Reported measurements

Experiment gives C7H6NO2 (P-1, 32 atoms per cell, 150 K, diffraction) a unit cell volume of 307 Å³.